DFT results

According to DFT (r2SCAN), TaRhGe (Pnma) has a dω/dP of the highest-frequency phonon of 2.4 cm-1/GPa, a Grüneisen parameter of the highest-frequency mode of 1.97, a γ_min for phonon modes with ω ≥ 50 cm-1 of 1.66 and an elastic bulk modulus of 235 GPa.

According to DFT (r2SCAN), ErPt3 (Pm-3m) has a dω/dP of the highest-frequency phonon of 2.1 cm-1/GPa, a Grüneisen parameter of the highest-frequency mode of 2.50, a γ_min for phonon modes with ω ≥ 50 cm-1 of 2.5 and an elastic bulk modulus of 197 GPa.

In experiments on Si2 V1 (P6222), the bulk modulus is 167.2 GPa (single crystal, Hill average of measured single-crystal elastic constants). At the DFT (r2SCAN) level, Si2 V1 (#70) shows a dω/dP of the highest-frequency phonon of 3.5 cm-1/GPa, a Grüneisen parameter of the highest-frequency mode of 1.33, a γ_min for phonon modes with ω ≥ 50 cm-1 of 0.86 and an elastic bulk modulus of 180 GPa.

At the DFT (r2SCAN) level, Cu2ZnO4 (I41/amd) shows a dω/dP of the highest-frequency phonon of 2.8 cm-1/GPa, a Grüneisen parameter of the highest-frequency mode of 0.33, a γ_min for phonon modes with ω ≥ 50 cm-1 of -0.4 and an elastic bulk modulus of 81 GPa.

At the r2SCAN+rVV10 level, Al2 Bi1 Te4 (#126) shows a dω/dP of the highest-frequency phonon of 5.8 cm-1/GPa, a Grüneisen parameter of the highest-frequency mode of 0.33, a γ_min for phonon modes with ω ≥ 50 cm-1 of -0.1 and an elastic bulk modulus of 21 GPa.

At the r2SCAN+rVV10 level, Ga2TeSe2 (I41md) shows a dω/dP of the highest-frequency phonon of 5.2 cm-1/GPa, a Grüneisen parameter of the highest-frequency mode of 0.50, a γ_min for phonon modes with ω ≥ 50 cm-1 of -1.5 and an elastic bulk modulus of 28 GPa.

At the DFT (r2SCAN) level, Te1 Zr1 (#187) shows a dω/dP of the highest-frequency phonon of 2.8 cm-1/GPa, a Grüneisen parameter of the highest-frequency mode of 1.34, a γ_min for phonon modes with ω ≥ 50 cm-1 of 1.34 and an elastic bulk modulus of 97 GPa.

Experimentally, Re (P63/mmc) has a bulk modulus of 369 GPa (hcp, dilatometric compression). At the DFT (r2SCAN) level, hcp Re (#194) shows a dω/dP of the highest-frequency phonon of 0.6 cm-1/GPa, a Grüneisen parameter of the highest-frequency mode of 2.10, a γ_min for phonon modes with ω ≥ 50 cm-1 of 2.1 and an elastic bulk modulus of 389 GPa.

In the lab, BeO (P63mc) shows a bulk modulus of 240 GPa. According to DFT (r2SCAN), wurtzite BeO (#186) has a dω/dP of the highest-frequency phonon of 3.1 cm-1/GPa, a Grüneisen parameter of the highest-frequency mode of 0.77, a γ_min for phonon modes with ω ≥ 50 cm-1 of 0.13 and an elastic bulk modulus of 226 GPa.

According to DFT (r2SCAN), Cd1 Cu2 S1 Se3 Sn1 (#8) has a dω/dP of the highest-frequency phonon of 7.5 cm-1/GPa, a Grüneisen parameter of the highest-frequency mode of 1.51, a γ_min for phonon modes with ω ≥ 50 cm-1 of -2.4 and an elastic bulk modulus of 63 GPa.

According to DFT (r2SCAN), N1 Nb4 Ni2 (#227) has a dω/dP of the highest-frequency phonon of 3.7 cm-1/GPa, a Grüneisen parameter of the highest-frequency mode of 1.46, a γ_min for phonon modes with ω ≥ 50 cm-1 of -0.1 and an elastic bulk modulus of 232 GPa.

At the r2SCAN+rVV10 level, Ag2 Ga1 In1 Te4 (#121) shows a dω/dP of the highest-frequency phonon of 6.3 cm-1/GPa, a Grüneisen parameter of the highest-frequency mode of 1.40, a γ_min for phonon modes with ω ≥ 50 cm-1 of -0.9 and an elastic bulk modulus of 47 GPa.